Computed values

Calculations on cubic AlMo₃ (space group Pm-3m, cubic) with PBEsol (remark: without LO-TO splitting) yield a highest-frequency Γ mode without LO–TO splitting of 340 cm^-1. With PET-OMAD-S (machine-learned potential), we obtain for tetragonal Ag₂Y (space group I4/mmm, tetragonal) (using the ScAg₂ cell parameters) (remark: without LO-TO splitting) a highest-frequency Γ mode without LO–TO splitting of 221 cm^-1. With SevenNet-0 (machine-learned potential), we obtain for cubic ScP (scandium monophosphide) (space group Fm-3m, cubic) (using the ScAs cell parameters) (remark: without LO-TO splitting) a highest-frequency Γ mode without LO–TO splitting of 206 cm^-1. Calculations on trigonal Cd₂CaAs₂ (space group P-3m1, trigonal) (+3% biaxial strain in (0001), no Poisson relaxation) with WC (remark: without LO-TO splitting) yield a highest-frequency Γ mode without LO–TO splitting of 180 cm^-1. With PET-OMAD-S (machine-learned potential), we obtain for NaCl-type hafnium(IV) carbide (remark: without LO-TO splitting) a highest-frequency Γ mode without LO–TO splitting of 401 cm^-1. As measured, Si (diamond, Fd-3m) at ambient pressure has a highest zone-centre phonon of 520.2 cm⁻¹ (single crystal, 298 K, Raman scattering). Calculations on diamond cubic Si (space group Fd-3m) (at 1.5 GPa) with PBEsol (remark: without LO-TO splitting) yield a highest-frequency Γ mode without LO–TO splitting of 516 cm^-1. Calculations on rhombohedral Sr₂NCl (strontium nitride chloride) (space group R-3m, rhombohedral) with PBEsol (remark: without LO-TO splitting) yield a highest-frequency Γ mode without LO–TO splitting of 388 cm^-1. With PET-OMAD-S (machine-learned potential), we obtain for CaAl2Si2 (space group P-3m1) (remark: without LO-TO splitting) a highest-frequency Γ mode without LO–TO splitting of 374 cm^-1. Calculations on rhombohedral HfNI (hafnium nitride iodide) (space group R-3m, rhombohedral) with r²SCAN+D4 (remark: without LO-TO splitting) yield a highest-frequency Γ mode without LO–TO splitting of 621 cm^-1. Calculations on alpha-B (space group R-3m) (-1% biaxial strain in the (0001) plane) with PBEsol (remark: without LO-TO splitting) yield a highest-frequency Γ mode without LO–TO splitting of 1198 cm^-1. Calculations on Lu3PbC (space group Pm-3m) (on the lattice of Sc3PbC) with PBEsol (remark: without LO-TO splitting) yield a highest-frequency Γ mode without LO–TO splitting of 556 cm^-1. Measurements on unstrained SnO2 (P42/mnm) find a highest zone-centre phonon of 781 cm⁻¹ (Raman). With AM05, we obtain for rutile tin(IV) oxide (+0.5% uniaxial deformation along [001]) (remark: without LO-TO splitting) a highest-frequency Γ mode without LO–TO splitting of 717 cm^-1. With PBEsol, we obtain for MgCdS2 (space group P3m1) (remark: without LO-TO splitting) a highest-frequency Γ mode without LO–TO splitting of 328 cm^-1. With SevenNet-l3i5 (machine-learned potential), we obtain for orthorhombic ZrAg₂BaTe₄ (space group Cmm2, orthorhombic) (+3% strain along the [100] axis, no transverse cell relaxation) (remark: without LO-TO splitting) a highest-frequency Γ mode without LO–TO splitting of 228 cm^-1. Calculations on monoclinic ThCN (space group C2/m, monoclinic) (+1% biaxial strain parallel to (100)) with PBEsol (remark: doubtful: the cell isn't fully relaxed; without LO-TO splitting) yield a highest-frequency Γ mode without LO–TO splitting of 1832 cm^-1. Calculations on tetragonal Al₃As₂Sb (space group I-4m2, tetragonal) with PBEsol (remark: without LO-TO splitting) yield a highest-frequency Γ mode without LO–TO splitting of 365 cm^-1.